Simulation summary

hcp cadmium, pressure: 2 GPa / DFT-PBEsol (remark: without LO-TO splitting) / top zone-centre optical mode 127 1/cm
Ga2AlAs2Sb (space group I-4m2) / optB88-vdW (remark: without LO-TO splitting) / top zone-centre optical mode 345 1/cm
NiAs-type titanium arsenide / PET-OMAD-S (machine-learned potential) (remark: without LO-TO splitting) / top zone-centre optical mode 280 1/cm
tetragonal SiRuGe (space group P4/nmm, no. 129) / DFT-r2SCAN (remark: without LO-TO splitting) / top zone-centre optical mode 453 1/cm
palladinite (palladium oxide), pressure: 15 GPa / RPBE (remark: without LO-TO splitting) / top zone-centre optical mode 612 1/cm [measured: PdO (P42/mmc) at ambient pressure: highest zone-centre phonon = 651 cm⁻¹ (B1g, highest of Raman-active modes only, Raman scattering)]
BaSrFeBiSe6 (space group F-43m) / MACE-MPA-0 (machine-learned potential) (remark: without LO-TO splitting) / top zone-centre optical mode 166 1/cm
pyrite FeS2 (space group Pa-3), at 10 GPa / DFT-PBEsol (remark: without LO-TO splitting) / top zone-centre optical mode 474 1/cm [measured: FeS2 (pyrite, cubic, Pa-3) at ambient pressure: highest zone-centre phonon = 430 cm⁻¹ (single crystal, 300 K, micro-Raman)]
rhombohedral Ca2PI (space group R-3m, no. 166), -2.4% (11-20) biaxial strain / DFT-PBEsol (remark: without LO-TO splitting) / top zone-centre optical mode 277 1/cm